Computed values

r²SCAN+rVV10 with HSE06 band edges predicts that a fluorine substitutional on tellurium (F$_\text{Te}$) in Zn$_{2}$TeSe (space group Cm, no. 8) (site 2a at 0.43 0 0.8, in the growth that favours it most) has a formation energy at the VBM for charge state +1 of 0.54 eV, a formation energy at the VBM for charge state 0 of 2.38 eV and a formation energy at the VBM for charge state -1 of 3.23 eV.
r²SCAN+D3(BJ) gives a sheet of SrTl2O2 (space group R-3m) (3 layers) a cleaving energy of 0.39 J m⁻².
DD-RSH-CAM with spin-orbit coupling gives chalcopyrite cadmium silicon diarsenide (space group I$\bar{4}$2d, no. 122) a calculated DD-RSH-CAM direct–fundamental gap difference E$_{g}$,dir − E$_{g}$ of 0.00 eV.
r²SCAN predicts that SrZrPd$_{6}$ (space group P4/mmm, no. 123) has a second-order elastic constant C$_{11}$ of 183 GPa, a second-order elastic constant C$_{12}$ of 95.7 GPa, a second-order elastic constant C$_{13}$ of 93.3 GPa, a second-order elastic constant C$_{33}$ of 172 GPa, a second-order elastic constant C$_{44}$ of 54.7 GPa and a second-order elastic constant C$_{66}$ of 69.8 GPa.
r²SCAN gives TiMoCo3Pt3 (space group P-4m2) a calculated band-gap energy of 0.00 eV.
r²SCAN+U predicts that Mg14MnTiO16 (space group Pmmm) has an electron effective mass m$_{e}$* along the c direction of 0.37 m₀, an effective electron mass in the b direction of 0.37 m₀ and an electron effective mass along a of 0.38 m₀.
r²SCAN gives SrAl$_{2}$Se$_{4}$ (space group Fddd, no. 70) a bulk elastic modulus of 37 GPa.
r²SCAN gives the CrAuS2(01-12) surface (space group R-3m) (S termination above AuCr) a sphere-integrated magnetisation of the outermost chromium atoms of 2.73 μ_B.
HSE06+BSE gives lanthanum yttriate (LaYO$_{3}$) (space group P3m1, no. 156) (-1.5% biaxial strain in the (0001) plane) (remark: doubtful) a binding energy of the lowest zero-momentum exciton of 0.666 eV, an excitation energy of the lowest-lying bright excitonic state of 5.333 eV and a n$_{BSE}$(589 nm) of 2.193.
r²SCAN with spin–orbit coupling gives HgCeF6 (space group Fm-3m) a SOC-induced valence-band spin splitting of 0.00 meV, an α (VB spin splitting) of 0.00 eV Å, a CB spin splitting of 0.00 meV and a conduction-band spin-splitting constant α of 0.00 eV Å.
r²SCAN predicts that Ba$_{2}$In$_{2}$Sn (space group C2/m, no. 12) has a real permittivity ε′ at 633 nm of 2.6 and an ε$_{2}$ at 633 nm of 15.
r²SCAN+rVV10 gives BaRhBiAs (space group P4/nmm, no. 129) a Drude plasma frequency of 4.88 eV, an RMS Fermi velocity of 6.20 ×10⁵ m/s, a figure of merit ρ$_{0λ}$ of 16.6 ×10⁻¹⁶ Ω m², a ħω_p,min of 1.08 eV, a largest principal plasma frequency of 5.92 eV and a resistivity–mean free path product along the best axis of 11.6 ×10⁻¹⁶ Ω m².
r²SCAN+rVV10 predicts that Fm$\bar{3}$m Al(100) on top of P6$_{3}$mc PbI$_{2}$(0001) has a shortest nearest-neighbour distance across the interface of 3.65 Å and an interface dipole of 0.138 eV.
r²SCAN+rVV10 gives Ba$_{6}$Bi$_{2}$SbN (space group P2$_{1}$/c, no. 14) a calculated band-gap energy of 0.79 eV.
GGA-PBEsol gives Al$_{4}$P$_{3}$As (space group R3m, no. 160) (-0.5% biaxial strain in the (0001) plane) a V/N of 20.9 Å3/atom.
LDA gives CaRh$_{2}$P$_{2}$ (space group I4/mmm, no. 139) a lowest zone-centre optic mode frequency (negative when imaginary) of 104.0 cm⁻¹.
r²SCAN gives Sr$_{3}$Ag$_{2}$Sn$_{7}$ (space group P2/m, no. 10) a CIE L* of 81, a CIELAB a* of 4, a yellowness (b*) of 2 and a chroma in the CIE L*a*b* colour space of 4.
PET-MAD-S 1.6+D3(BJ) (machine-learned potential) gives a two-dimensional crystal of Bi$_{2}$PoSe$_{2}$ (space group R3m, no. 160) (3 layers) a cleaving energy of 0.47 J m⁻².
r²SCAN+U gives sodium nickel carbonophosphate (Na$_{3}$Ni(CO$_{3}$)(PO$_{4}$)) (space group P2$_{1}$/m, no. 11) (at 300 K) a median phonon group velocity (heat-carrying modes) of 3.1 km s⁻¹.
HSE12 gives sanmartinite (zinc tungsten oxide) a calculated band-gap energy of 4.92 eV.
GGA-PBEsol predicts that Ca$_{4}$AuCu (space group I422, no. 97) has a density of electronic states g(E) within roughly 0.2 eV on either side of the Fermi level of 0.727 states/eV per atom, a shear modulus (VRH average) of 15.19 GPa, a VRH-averaged elastic modulus E of 39.86 GPa, an elastic stiffness constant C$_{11}$ of 60.85 GPa, an elastic stiffness constant C$_{12}$ of 25.94 GPa and an elastic stiffness constant C$_{13}$ of 24.40 GPa.
SevenNet-l3i5 (machine-learned potential) gives MgCu$_{2}$Zn$_{2}$O$_{5}$ (space group R3m, no. 160) a shear modulus (VRH average) of 22.86 GPa, a VRH-averaged elastic modulus E of 64.36 GPa, an elastic stiffness constant C$_{11}$ of 172.3 GPa, an elastic stiffness constant C$_{12}$ of 108.7 GPa, an elastic stiffness constant C$_{13}$ of 84.65 GPa and an elastic stiffness constant C$_{33}$ of 152.1 GPa.
r²SCAN with HSE06 band edges predicts that an oxygen vacancy (V$_\text{O}$) in gahnite (zinc aluminate) (in the growth that favours it most) (remark: further charges may be stable) has a formation energy at the VBM for charge state +2 of -3.53 eV, a formation energy at the VBM for charge state +1 of -0.64 eV and a formation energy at the VBM for charge state 0 of 2.53 eV.
MACE-MPA-0 (machine-learned potential) gives AgIn$_{3}$As$_{2}$S$_{2}$ (space group P$\bar{4}$m2, no. 115) (remark: without LO-TO splitting) a top zone-centre optical mode of 265 cm⁻¹.
r²SCAN gives Y6CP2 (space group P21/c) a Drude plasma frequency of 1.27 eV, an RMS Fermi velocity of 1.89 ×10⁵ m/s, a figure of merit ρ$_{0λ}$ of 63.3 ×10⁻¹⁶ Ω m², a ħω_p,min of 1.20 eV, a largest principal plasma frequency of 1.39 eV and a resistivity–mean free path product along the best axis of 52.5 ×10⁻¹⁶ Ω m².
r²SCAN gives lead monoxide (PbO) (space group P2$_{1}$2$_{1}$2$_{1}$, no. 19) an electron effective mass m$_{e}$* along the c direction of 0.47 m₀, an effective electron mass in the b direction of 0.63 m₀ and an electron effective mass along a of 0.93 m₀.
HSE predicts that Ruddlesden-Popper Sr$_{3}$Fe$_{2}$O$_{6}$ (+3% shear strain between [001] and [110]) (remark: not the ground state) has a magnetic moment per atom of 0.91 μ_B/atom.
HSE predicts that a chlorine substitutional on oxygen (Cl$_\text{O}$) in WO$_{3}$ glass (mean over sites) (remark: this method missed its lab check; a learned potential made the glass; only 1 of 6 sites gave a value) has a vertical transition level (-1 → 0) relative to the valence band maximum of 2.45 eV and an unrelaxed charge transition level, energy below E$_{CBM}$, -1 → 0 in the -1 geometry of 1.48 eV.
PET-OMat-S (machine-learned potential) predicts that ScAl2N3 (space group Imm2) has a bulk elastic modulus of 168 GPa.
r²SCAN+SOC predicts that a (010)-oriented TlCuTiTe$_{3}$ surface (space group P2$_{1}$/m, no. 11) (3.9 Å film) has a VBM depth below vacuum of 5.48 eV.
r²SCAN gives BaSiN$_{2}$ (space group I$\bar{4}$2d, no. 122) a V/N of 14.4 Å3/atom. Measurements on BaSiN2 (Cmce) find a volume of 15.09 Å³/atom (150 K, diffraction).
MACE-MPA-0 (machine-learned potential) predicts that Hf$_{3}$ZrN (space group Pm$\bar{3}$m, no. 221) has a lowest zone-centre optic mode frequency (negative when imaginary) of 68.12 cm⁻¹.